First-principles data

| compound | symmetry | system | method | remark | result |
|---|---|---|---|---|---|
| K2Ba3Mg2H12 | R-3m | - | PBEsol ΔSCF, scaled to measurement | - | estimated lowest 4f→5d absorption energy of Ce³⁺ 2.44 eV |
| WFe2 | P63/mmc | (20-23) surface | DFT (r2SCAN) | - | specific surface energy 3.0 J m⁻² |
| N1 Ta1 | I41md | - | HSE06 + spin-orbit coupling | - | intrinsic conductivity per unit relaxation time (σ/τ) at T = 600 K 0.0053 ×10¹⁸ per Ω m s; intrinsic conductivity per unit relaxation time (σ/τ) at T = 900 K 0.11 ×10¹⁸ per Ω m s |
| Si6 Tc7 U4 | Im-3m | - | DFT (r2SCAN) | - | density of states at the Fermi level with spin-orbit coupling 0.72 per eV per atom |
| Al2 Cu2 Se1 Te3 | C2 | - | r²SCAN+rVV10 | - | modulus of rigidity 28.0 GPa; Young's modulus 73.0 GPa; Poisson's coefficient ν 0.30; crystal density 5.23 g cm⁻³; modulus of hydrostatic compression 62.1 GPa; universal anisotropy index A^U 0.73 |
| As4 Se8 Si1 | F-43m | - | r²SCAN+rVV10 | - | B/G 5.13; longitudinal sound velocity 3.24 km/s; transverse sound velocity 1.28 km/s; average speed of sound 1.45 km/s; Debye characteristic temperature 147 K; theoretical minimum κL 0.38 W/m·K |
| Ga2 Mn1 O8 W1 | Cmmm | - | r²SCAN+U | - | magnitude of the Mn spin magnetic moment with spin-orbit coupling 2.59 μB |
| Sc1 Ti1 | Amm2 | - | DFT (r2SCAN) | - | magnetic moment 0.0 μB per atom |
| Ru2 Te2 Y7 (001) surface | Imm2 | Te (out of Y2Te) termination above 2 Y | DFT (r2SCAN) | - | workfunction 3.4 eV |
| Sc4As3Se | Cmmm | - | a learned potential, quasi-harmonic to first order, on a structure that the potential relaxed and DFT didn't | - | average linear thermal expansion coefficient at 300 K (machine-learning potential) 10.0 ppm/K; mean αL (ML potential, 300–1000 K) 10.5 ppm/K; mean Grüneisen constant at 300 K using a machine-learned force field 1.47; constant-volume temperature derivative of pressure at 300 K from a machine-learned force field 2.82 MPa/K; a-axis CTE at 300 K (MLIP) 10.6 ppm/K; linear thermal expansion coefficient along the b axis at 300 K from a machine-learned potential 9.6 ppm/K |
| Rh5 Ti4 Y1 | P4/mmm | - | DFT (r2SCAN) | - | mean Bader charge on yttrium atoms 1.51 e; mean Bader charge on titanium atoms 1.48 e; mean Bader charge on rhodium atoms -1.49 e |
| B2 K2 S5 | Pnma | - | r²SCAN+rVV10 | - | conduction-band effective mass 1.80 m_e |
| zinc-blende GaAs | F-43m | oxygen–nitrogen defect pair (O_{As}–N_{As}) | hybrid DFT (HSE06) | the host may rearrange around N_As–O_As(-1) | metastable (0/−1) CTL above the VBM 0.86 eV; metastable (0/−1) CTL below the CBM 0.49 eV |
| Ca1 Ga1 Mg2 | Cmcm | - | DFT (r2SCAN) | - | average Bader volume of Ca 16.5 Å³; average Bader volume of Mg 15.7 Å³; average Bader volume of Ga 48.8 Å³ |
| Cs2TiClBr5 | I4mm | (100) surface, 3.7 Å film | PET-OMat-S+D3(BJ) (machine-learned potential) | - | specific surface energy 0.2 J m⁻² |
| C1 In2 Rh6 | P4/mmm | - | DFT (r2SCAN) | - | shortest Rh–C bond length 2.01 Å; shortest Rh–In bond length 2.76 Å |